Simulation summary

At the r2SCANh level, CsGeI3 (R3m) shows a calculated direct band gap of 1.53 eV. As measured, it has a band gap of 1.6 eV.
At the r2SCAN+rVV10 level, C6H2NF5 (Cc) shows a calculated direct band gap of 2.87 eV.
At the r2SCAN+rVV10 level, TlGdTe2 (R-3m) shows a calculated direct band gap of 0.84 eV and a calculated E_gap with SO coupling of 0.73 eV.
At the HSE06 level, Fr2FeF6 (I4/mmm) shows a calculated direct band gap of 2.14 eV and a calculated E_gap with SO coupling of 2.14 eV.
At the HSE06 level, CuAlGeSe4 (I-4) shows a calculated direct band gap of 2.13 eV and a calculated E_gap with SO coupling of 1.91 eV. As measured, CuAlGeSe4 (tetragonal) has a band gap of 2.25 eV.
At the HSE06 level, LiTlFeCl5 (C2/c) shows a calculated direct band gap of 2.69 eV and a calculated E_gap with SO coupling of 2.67 eV.